- C7H11NO7 in P21, #4: r2SCAN+rVV10 bulk elastic modulus 20 GPa
- B2CNb2 in R-3m, #166: DFT-r2SCAN bulk elastic modulus 302 GPa
- Hf3TaC4 in P4/mmm: PET-MAD-S 1.6 (machine-learned potential) bulk elastic modulus 229 GPa
- CdGa2GeAs4 in I-4: r2SCAN+rVV10 bulk elastic modulus 68 GPa
- I6MnNa2Sn in R3, #146: PET-OMat-S (machine-learned potential) bulk elastic modulus 18 GPa
- zircon-type LuPO4 in I41/amd: HSE06+D3 bulk elastic modulus 166 GPa [experimental value: bulk modulus = 169.3 GPa (Hill average of elastic constants measured by Brillouin scattering)]
- Al3Fe4Si in P4/mmm, #123: DFT-PBEsol bulk elastic modulus 206 GPa
- AlRuTi2 in Fm-3m, #225: DFT-PBEsol bulk elastic modulus 172 GPa
- Au2Bi5Sr5 in C2/m, #12: r2SCAN+rVV10 bulk elastic modulus 40 GPa
- Sc2VRu5B2 in P4/mbm: DFT-r2SCAN bulk elastic modulus 239 GPa
- NdRbTe4 in P4/nbm, #125: r2SCAN+rVV10 bulk elastic modulus 30 GPa
- Mo5NbTa6 in Cmmm, #65: DFT-r2SCAN bulk elastic modulus 228 GPa
- Mn3SiTa2 in R-3m, #166: DFT-HSE06 (remark: doubtful) bulk elastic modulus 142 GPa
- As4Co6Zr in P-6m2, #187: DFT-r2SCAN bulk elastic modulus 169 GPa
- mullite-type Al5BO9: r2SCAN+rVV10 bulk elastic modulus 176 GPa [experimental value: bulk modulus = 148 GPa (ceramic, 99% dense)]
- N2Ti3Zn in P63/mmc, #194: DFT-r2SCAN bulk elastic modulus 176 GPa